lime (CaO): calculated and measured properties

Density
- experiment: 3.4 g/cm³ (cubic, 293 K)
- experiment: 3.25 g/cm³ (298 K)
- experiment: 3.32 g/cm³ (293 K, approximate)
- calculated, r²SCAN: 3.38 g/cm³
- calculated, r2SCAN+rVV10: 3.41 g/cm³
- calculated, GGA-PBEsol: 3.419 g/cm³
- calculated, r2SCAN0: 3.41 g/cm³
- calculated, r2SCANh: 3.39 g/cm³
- calculated, GGA-PBE: 3.287 g/cm³
- calculated, r2SCAN+U: 3.38 g/cm³
- calculated, HSEsol: 3.47 g/cm³
- calculated, DFT-LDA: 3.544 g/cm³
- calculated, PBE0: 3.37 g/cm³
- calculated, r2SCAN+U+rVV10: 3.41 g/cm³
- calculated, HSE: 3.37 g/cm³
- calculated, rev-vdW-DF2: 3.365 g/cm³

C11
- experiment: 224 GPa (lime, single crystal, 298 K)
- experiment: 223 GPa (NaCl type, single crystal, 298 K, adiabatic)
- experiment: 226 GPa
- calculated, MACE-MPA-0+D3(BJ) (machine-learned potential): 224.4 GPa
- calculated, MS2: 226 GPa
- calculated, rev-vdW-DF2: 218.5 GPa
- calculated, r2SCAN0: 242 GPa
- calculated, PBE0: 222 GPa
- calculated, BLYP: 190 GPa
- calculated, r2SCAN+D4: 237 GPa
- calculated, revPBE+D3: 227 GPa
- calculated, B3LYP: 210 GPa
- calculated, DFT-LDA: 261.2 GPa
- calculated, HSE: 220 GPa
- calculated, optB88-vdW: 228 GPa
- calculated, GGA-PBEsol: 229.9 GPa
- calculated, GGA-PBE: 203 GPa

Young's modulus
- experiment: 181 GPa (polycrystal, 273 K)
- calculated, PBE0: 196 GPa
- calculated, revPBE: 168 GPa
- calculated, r2SCAN+D3: 206 GPa
- calculated, MACE-MPA-0+D3(BJ) (machine-learned potential): 192.8 GPa
- calculated, r2SCAN0: 208 GPa
- calculated, GGA-PBE: 180.7 GPa
- calculated, r²SCAN: 200 GPa
- calculated, HSE: 195.8 GPa
- calculated, AM05: 190 GPa
- calculated, DFT-LDA: 213.1 GPa
- calculated, GGA-PBEsol: 195.4 GPa
- calculated, rSCAN: 200.2 GPa
- calculated, vdW-DF-cx: 196 GPa
- calculated, HSEsol: 207 GPa

Lattice thermal conductivity at 300 K
- experiment: 30 W/(m K) (thermal conductivity, 300 K)
- experiment: 14 W/(m K) (thermal conductivity, ceramic, pore-free)
- experiment: 27 W/(m K) (thermal conductivity, 300 K)
- experiment: 13.9 W/(m K) (thermal conductivity, ceramic, pore-free)
- calculated, Boltzmann equation in r2SCAN+U+rVV10: 31.83 W/(m K)
- calculated, Boltzmann equation in r2SCAN+rVV10: 31.82 W/(m K)
- calculated, GGA-PBEsol: 25.86 W/(m K)
- calculated, Boltzmann equation in the hybrid HSE06, by the Boltzmann equation in HSE06: 25.44 W/(m K)
- calculated, PET-OMat-S (machine-learned potential): 20.85 W/(m K)
- calculated, Boltzmann equation in r2SCAN: 28.25 W/(m K)
- calculated, PET-OMAD-S (machine-learned potential): 19.82 W/(m K)
- calculated, Slack's formula on r2SCAN+rVV10's elastic constants: 80.3 W/(m K)
- calculated, Slack's formula on r2SCAN's elastic constants: 78.4 W/(m K)
- calculated, Boltzmann equation in r2SCAN+U: 28.22 W/(m K)
- calculated, Boltzmann equation in the hybrid HSE06: 25.48 W/(m K)
- calculated, r²SCAN: 28 W/(m K)

Heat capacity at 300 K
- experiment: 42.8 J/(mol K) (heat capacity, lime, 298 K)
- experiment: 42.21 J/(mol K) (heat capacity, rock salt, 300 K)
- calculated, PET-OMAD-S (machine-learned potential): 43.1 J/(K mol CaO)
- calculated, DFT-LDA: 42.2 J/(K mol CaO)
- calculated, GGA-PBE: 43.46 J/(K mol CaO)
- calculated, GGA-PBEsol: 42.88 J/(K mol CaO)
- calculated, r2SCAN, quasi-harmonic to first order, at constant pressure, with the electrons' part, if any: 42.8 J/(K mol CaO)
- calculated, r²SCAN: 42.42 J/(K mol CaO)
- calculated, first-order quasi-harmonic phonons in HSE06 (with r2SCAN's k-mesh correction): 42.8 J/(K mol CaO)

Cohesive energy
- experiment: 254 kcal/mol, or 5.51 eV per atom (six-coordinate structure)
- experiment: 5.5 eV per atom (from formation heats)
- calculated, AFQMC: 5.516 eV/atom
- calculated, r2SCAN+rVV10: 5.81 eV/atom
- calculated, RPA, on the r2SCAN structure: 5.24 eV/atom
- calculated, AFQMC, on the r2SCAN structure: 5.53 eV/atom
- calculated, r²SCAN: 5.68 eV/atom
- calculated, AFQMC on cohesion (with the RPA's size correction): 5.52 eV/atom
- calculated, the RPA on formation and cohesion (on r2SCAN's orbitals): 5.24 eV/atom
- calculated, diffusion Monte Carlo, on the r2SCAN structure: 5.53 eV/atom
- calculated, diffusion Monte Carlo on cohesion (with LDA's fixed nodes): 5.51 eV/atom

C12
- experiment: 59 GPa (NaCl type, single crystal, 298 K, adiabatic)
- calculated, vdW-DF-cx: 55.5 GPa
- calculated, revPBE: 55.3 GPa
- calculated, HSEsol: 62.9 GPa
- calculated, PBE0: 61.4 GPa
- calculated, HSE: 61.4 GPa
- calculated, optB88-vdW: 57.1 GPa
- calculated, revPBE+D3(BJ): 51.96 GPa
- calculated, LAK: 59.5 GPa
- calculated, DFT-LDA: 63.07 GPa
- calculated, GGA-PBEsol: 58.81 GPa
- calculated, r²SCAN: 58.4 GPa
- calculated, MS2: 57.9 GPa
- calculated, GGA-PBE: 57.5 GPa
- calculated, BEEF-vdW: 54.6 GPa

Electronic dielectric constant
- experiment: 3.28 (NaCl type)
- calculated, GGA-PBEsol: 3.852
- calculated, BLYP: 3.69
- calculated, r²SCAN: 3.52
- calculated, PBE+D3: 3.8
- calculated, HSE: 3.34
- calculated, DFT-LDA: 3.879
- calculated, GGA-PBE: 3.782
- calculated, r2SCAN with independent particles and HSE06's gap: 3.3
- calculated, PBE0: 3.32
- calculated, r2SCAN+D4: 3.525
- calculated, r2SCAN0: 3.21
- calculated, N12: 3.692
- calculated, B3LYP: 3.32
- calculated, HSE06+D3: 3.36

Highest zone-center phonon (calculated without LO-TO splitting)
- experiment: 295 cm⁻¹ (infrared dielectric response)
- experiment: 311 cm⁻¹
- calculated, GGA-PBEsol: 274.3 cm⁻¹
- calculated, PBE0: 279 cm⁻¹
- calculated, BLYP: 247 cm⁻¹
- calculated, optB88-vdW: 279 cm⁻¹
- calculated, revPBE: 240 cm⁻¹
- calculated, r2SCANh: 289 cm⁻¹
- calculated, r2SCAN+D3(BJ): 293.4 cm⁻¹
- calculated, PET-OMAD-S (machine-learned potential): 269 cm⁻¹
- calculated, vdW-DF3-opt2: 281 cm⁻¹
- calculated, r²SCAN: 284 cm⁻¹
- calculated, HSE: 277 cm⁻¹
- calculated, DFT-LDA: 291.4 cm⁻¹
- calculated, revPBE+D3: 280 cm⁻¹
- calculated, PET-OMat-S+D3(BJ) (machine-learned potential): 275.3 cm⁻¹

Debye temperature
- experiment: 654 K (lime, polycrystal, 298 K, from elastic constants, 98% dense)
- calculated, r²SCAN: 678 K
- calculated, r2SCANh: 682 K
- calculated, HSE: 670 K
- calculated, PET-OMAD-S (machine-learned potential): 650.2 K
- calculated, rigid-ion Morse (force field): 609 K
- calculated, GGA-PBEsol: 667.6 K
- calculated, PBE0: 672 K
- calculated, AM05: 660 K
- calculated, GGA-PBE: 646.6 K
- calculated, revTPSS: 663 K
- calculated, PET-OMat-S (machine-learned potential): 638.5 K
- calculated, BEEF-vdW: 642 K
- calculated, r2SCAN, from the elastic constants: 677 K
- calculated, DFT-LDA: 691.4 K